* SrSi(AsO4)2 (C2/m): r2SCAN shifted to the HSE06 gap refractive index at long wavelengths 1.72, electronic permittivity 2.96, refractive index at 589 nm 1.74, birefringence at long wavelengths 0.050, birefringence at 589 nm 0.051, Abbe number 60
* C7H17Cl3NOTa (P-1): r2SCAN+rVV10 shifted to the HSE06 gap refractive index at long wavelengths 1.71, electronic permittivity 2.92, refractive index at 589 nm 1.74, birefringence at long wavelengths 0.073, birefringence at 589 nm 0.086, Abbe number 28
* CsLiUSe3 (Cmcm): r2SCAN+rVV10 shifted to the HSE06 gap refractive index at long wavelengths 2.21, electronic permittivity 4.87, refractive index at 589 nm 2.33, birefringence at long wavelengths 0.192, birefringence at 589 nm 0.281, onset of direct absorption at 1 per μm 2.68 eV
* NH4CsCl2 (I41/amd): r2SCAN shifted to the HSE06 gap refractive index at long wavelengths 1.55, electronic permittivity 2.41, refractive index at 589 nm 1.57, birefringence at long wavelengths 0.016, birefringence at 589 nm 0.017, Abbe number 46
* BiCuO2 (P6_3/mmc): r2SCAN shifted to the HSE06 gap + spin-orbit coupling refractive index at long wavelengths 2.45, electronic permittivity 6.00, refractive index at 589 nm 2.69, birefringence at long wavelengths 0.166, birefringence at 589 nm 0.247, onset of direct absorption at 1 per μm 2.33 eV
* Na2LaCeSe4 (P2/m): r2SCAN+rVV10 shifted to the HSE06 gap refractive index at long wavelengths 2.17, electronic permittivity 4.72, refractive index at 589 nm 2.25, birefringence at long wavelengths 0.108, birefringence at 589 nm 0.126, Abbe number 20
* C17H13N3O (P-1): r2SCAN+rVV10 shifted to the HSE06 gap refractive index at long wavelengths 1.82, electronic permittivity 3.32, refractive index at 589 nm 1.89, birefringence at long wavelengths 0.286, birefringence at 589 nm 0.332, Abbe number 17
* olivine lithium zinc bromide: r2SCAN shifted to the HSE06 gap refractive index at long wavelengths 1.82, electronic permittivity 3.32, refractive index at 589 nm 1.86, birefringence at long wavelengths 0.031, birefringence at 589 nm 0.034, Abbe number 34
* BaGe4O9 (barium tetragermanate) (P321): r2SCAN shifted to the HSE06 gap refractive index at long wavelengths 1.76, electronic permittivity 3.10, refractive index at 589 nm 1.78, birefringence at long wavelengths 0.008, birefringence at 589 nm 0.008, Abbe number 52 [observed: refractive index = 1.783 (at 589 nm, along c, polarizing microscope)]
* C15H14O5S (P-1): r2SCAN+rVV10 shifted to the HSE06 gap refractive index at long wavelengths 1.77, electronic permittivity 3.12, refractive index at 589 nm 1.82, birefringence at long wavelengths 0.337, birefringence at 589 nm 0.384, Abbe number 19
* LiTaO3 (P-1): r2SCAN shifted to the HSE06 gap refractive index at long wavelengths 1.91, electronic permittivity 3.63, refractive index at 589 nm 1.94, birefringence at long wavelengths 0.122, birefringence at 589 nm 0.132, Abbe number 39 [observed: LiTaO3 (R3c): refractive index = 2.1652 (single crystal, at 700 nm), electronic permittivity = 4.53 (single crystal, along c, 300 K, infrared reflectivity fit), size of the birefringence = 0.002 (stoichiometric composition)]
* Gd3Si2S8Br (C2/c): r2SCAN shifted to the HSE06 gap refractive index at long wavelengths 2.36, electronic permittivity 5.58, refractive index at 589 nm 2.46, birefringence at long wavelengths 0.052, birefringence at 589 nm 0.060, Abbe number 19